r2SCAN+rVV10 predicts that monoclinic BaSn3O4 (Cm) (under 2 GPa) has an effective mass of electrons of 0.58 m_0. r²SCAN gives vacancy-ordered double perovskite Cs2SnCl6 (Fm-3m) (+1% biaxial strain in the (001) plane, other dimensions held) an effective mass of electrons of 0.63 m_0. r2SCAN+rVV10 predicts that wurtzite MgS (P6_3mc) has an effective mass of electrons of 0.28 m_0. PBE+D3(BJ) gives tetragonal MgF2 (uniaxial [001] strain of +1%) an effective mass of electrons of 0.53 m_0. PBEsol+D3(BJ)+SOC gives wurtzite ZnTe (P63mc) (at 6 GPa) an effective mass of electrons of 0.19 m_0. Measurements on ZnTe (F-43m) at ambient pressure find an electron mass of 0.13 m_e. PBE gives tetragonal Ba2ZrPbO6 (P4/mmm) an effective mass of electrons of 0.29 m_0. r2SCAN+rVV10 predicts that monoclinic Sc4N2S3 (C2/m) has an effective mass of electrons of 1.17 m_0. PBE predicts that trigonal ordered In0.5Al0.5P (P3m1) ((0001) in-plane biaxial strain of -3%) has an effective mass of electrons of 0.36 m_0. rev-vdW-DF2 gives matlockite-type SrFI an effective mass of electrons of 0.30 m_0. WC gives trigonal LaLuO3 (P3m1) an effective mass of electrons of 1.13 m_0. PBE gives rhombohedral Li2TaNbO6 (R3) (remark: doubtful) an effective mass of electrons of 2.70 m_0. r²SCAN predicts that CdGeO3 ilmenite has an effective mass of electrons of 0.23 m_0. r2SCAN+D4 predicts that InAlPAs (Pmm2) (-0.5% biaxial strain in the (001) plane) has an effective mass of electrons of 0.30 m_0. PBEsol predicts that rhombohedral ordered In0.5Al1.5O3 (R3) has an effective mass of electrons of 0.36 m_0. PBE+D3(BJ) predicts that 2H-SnS2 (P-3m1) ((0001) in-plane biaxial strain of +1.5%) has an effective mass of electrons of 0.39 m_0. rSCAN gives cubic KTaO3 (Pm-3m) ((001) in-plane biaxial strain of -3.6%) an effective mass of electrons of 0.39 m_0. In experiments on unstrained KTaO3 (perovskite, Pm-3m), the electron mass is 0.8 m_e (density-of-states, Seebeck coefficient). PBEsol predicts that rock-salt CsF ((001) in-plane biaxial strain of -1%) has an effective mass of electrons of 0.40 m_0. PBE predicts that cubic Rb2S ((001) in-plane biaxial strain of -1.6%) has an effective mass of electrons of 0.34 m_0. r²SCAN predicts that α-LiAlO2 (R-3m) (+0.8% biaxial strain in the (11-20) plane) has an effective mass of electrons of 0.52 m_0. PBEsol gives zinc-blende InP (uniaxial [001] strain of +3%) an effective mass of electrons of 0.04 m_0. Experiment gives unstrained InP (F-43m) an electron mass of 0.08 m_e (300 K). PBE predicts that zinc-blende BP has an effective mass of electrons of 0.31 m_0. When BP (F-43m) is measured, the electron mass is 0.67 m_e (zincblende, 300 K). revPBE+D3(BJ) predicts that cubic ordered AlAs0.25P0.75 (P-43m) has an effective mass of electrons of 0.30 m_0. GLLB-SC gives cubic Tl2SiF6 (Fm-3m) (with the lattice vectors of K2SiF6) an effective mass of electrons of 0.52 m_0. PBE predicts that NaInSe2 (R-3m) has an effective mass of electrons of 0.11 m_0.